TiS2, sheet by rev-vdW-DF2 => work function 5.95 eV
SrAu6Al [R-3m] by r²SCAN => states at Fermi level with spin-orbit coupling 0.20 per eV per atom
YSc3Zn8 [P3m1, no. 156] by r²SCAN => colour CIELAB (L*) 79, colour CIELAB (a*) -1, colour CIELAB (b*) 11, colour CIELAB (C*) 11
Li2Cr2TiS6 [C2/m, no. 12] by r²SCAN => calculated least direct gap 1.09 eV
Cs6SI2Br2 [C2/m, no. 12] by r2SCAN+rVV10 => electron effective mass 0.52 electron masses
ZnGa2SiN4 [Pc] by r²SCAN => volume 10.8 Å³ per atom
ScRh2Pt [P4/mmm, no. 123], point defect Ti_Sc, 1-in-8 replacement by r²SCAN => lattice constant a 3.935 Å, lattice constant c 3.870 Å, mean distance from the doped site to its 12 nearest neighbours 2.726 Å, change in volume per atom -0.687 %
CaB2S4 [Cccm], at 300 K by r²SCAN => lattice thermal conductivity 9.0 W/(m K), isotopically pure lattice thermal conductivity 9.4 W/(m K), lattice thermal conductivity in 100 nm grains 6.5 W/(m K), lattice thermal diffusivity 5.1 mm²/s, isochoric heat capacity 1.76 MJ/(m³ K), heat capacity weighted anharmonic linewidth percent of frequency 1.1
Mg2Al3VS8 [R-3m, no. 166] by r²SCAN => electrons per atom (filled shells, Al 3p) 1.7, electrons per atom (filled shells, V 3d) 3.5, band centre from the valence band top (filled shells, V 3d) -1.48 eV, electrons per atom (filled shells, S 3p) 4.9, band centre from the valence band top (filled shells, S 3p) -2.74 eV
Cu2AuGeS4 [I-42m, no. 121] by r²SCAN => states at the Fermi level 0.69 per eV per atom
MgMnV(PO4)2F2 [P-1, no. 2] by HSE06 => sizes of the largest moments within atomic spheres (Mn) 4.19 μB, sizes of the largest moments within atomic spheres (V) 0.82 μB
MgGaAlO4 [P4122, no. 91], at 600 kelvin by r²SCAN => frequency below which heat is carried in 100 nm grains (50%) 106 cm-1, frequency below which heat is carried in 100 nm grains (90%) 300 cm-1
CsCdNpTe3 [Cmcm, no. 63] by HSE06 => calculated least direct gap 1.82 eV
Ag2ZnSiSSe3 [Cm, no. 8] by HSE06 => calculated smallest direct gap 1.671 eV
ZnH2Se2O8 [P21/c, no. 14] by r²SCAN => electrons per atom (filled shells, Zn 3d) 9.9, band centre from the valence band top (filled shells, Zn 3d) -3.50 eV, electrons per atom (filled shells, H 1s) 0.3, band centre from the valence band top (filled shells, H 1s) -7.18 eV, electrons per atom (filled shells, Se 4p) 1.4, band centre from the valence band top (filled shells, Se 4p) -5.55 eV
BaV6O11 [Cmcm, no. 63] by r2SCAN+U => mean phonon frequency (Ba) 112 cm-1, mean phonon frequency (V) 283 cm-1, mean phonon frequency (O) 428 cm-1
Sc4MgPdGa2 [R-3m, no. 166] by r²SCAN => width of hyperbolic range 0.00 eV, mean interband ε2 from 800 to 2500 nm 30
Y3IrO7 [P21/m] by r²SCAN => elastic constant (C11) 299 GPa, elastic constant (C12) 113 GPa, elastic constant (C13) 107 GPa, elastic constant (C22) 299 GPa, elastic constant (C23) 88.4 GPa, elastic constant (C33) 240 GPa
Li3Sc2PuTe6 [C2/m, no. 12] by r2SCAN+rVV10 => energy above hull 20 meV/atom, cohesive energy 4.02 eV/atom, density 5.73 g/cm³, formation energy with spin-orbit coupling -1.338 eV/atom
La4As2O4S5 [P1] by r²SCAN => mean Bader basin volume (La) 19.9 Å³, mean Bader basin volume (As) 20.6 Å³, mean Bader basin volume (O) 13.4 Å³, mean Bader basin volume (S) 28.2 Å³
La2Ge3Si [Imm2, no. 44] by r²SCAN => plasma frequency 4.44 eV, rms Fermi velocity 6.39 ×10⁵ m/s, resistivity times mean free path 17.2 ×10⁻¹⁶ Ω m², lowest plasma frequency 4.11 eV, highest plasma frequency 4.91 eV, resistivity times mean free path along best axis 15.2 ×10⁻¹⁶ Ω m²
PbBi2S4(001) covered by PbF2(110) by r2SCAN+rVV10 => work of separation 0.496 J/m², shortest distance across 2.44 Å, interface dipole -1.33 eV
Ti3Pd7 [C2/m, no. 12] by r²SCAN => magnetic moment 0.00 μB per atom
Cs2MgH4 [I4/mmm] by r2SCAN0 => volume 19.4 Å³ per atom; vs observed: Cs2MgH4 (Pnma): volume = 23.59 Å³/atom (diffraction)
ScMgPt2 [Fm-3m, no. 225] by r²SCAN => absorption of a small sphere in water (400 to 700 nm) 36 μm²/μm³, absorption of a small sphere in water (700 to 1350 nm) 2.0 μm²/μm³
MgRh2ZnGa2 [P-3m1] by r²SCAN => interband ε2 (0.5 eV) 47, interband ε2 (0.75 eV) 31, interband ε2 (1 eV) 20, interband ε2 (1.25 eV) 13, interband ε2 (1.5 eV) 9.6, interband ε2 (2 eV) 11
CF/InSe vdW heterojunction by r2SCAN+rVV10 with HSE06 band edges (remark: this method failed a lab check: barrier for holes) => hole barrier from the lower sheet into the upper 2.51 eV
D019 Fe3Sn by r²SCAN => depth of absorption at 30.4 nm by TDDFT 17.5 nm, depth of absorption at 58.4 nm by TDDFT 13.5 nm, reflectance at 30.4 nm by TDDFT 0.59 %, reflectance at 58.4 nm by TDDFT 6.3 %
MgZr5Ni6 [Immm] by r²SCAN => colour CIELAB (L*) 74, colour CIELAB (a*) -2, colour CIELAB (b*) 1, colour CIELAB (C*) 2
Sr3Al2Sn2 [Immm, no. 71] by r²SCAN => formation energy -0.62 eV per atom
ScNi3B2 [Imma, no. 74] by r²SCAN => plasma frequency 3.54 eV, rms Fermi velocity 2.96 ×10⁵ m/s, resistivity times mean free path 12.8 ×10⁻¹⁶ Ω m², lowest plasma frequency 2.87 eV, highest plasma frequency 4.23 eV, resistivity times mean free path along best axis 9.57 ×10⁻¹⁶ Ω m²
SrRuGa [P4/nmm, no. 129] by MACE-MPA-0 (machine-learned potential) => lowest optical phonon at the zone centre (negative if imaginary) 86.28 cm⁻¹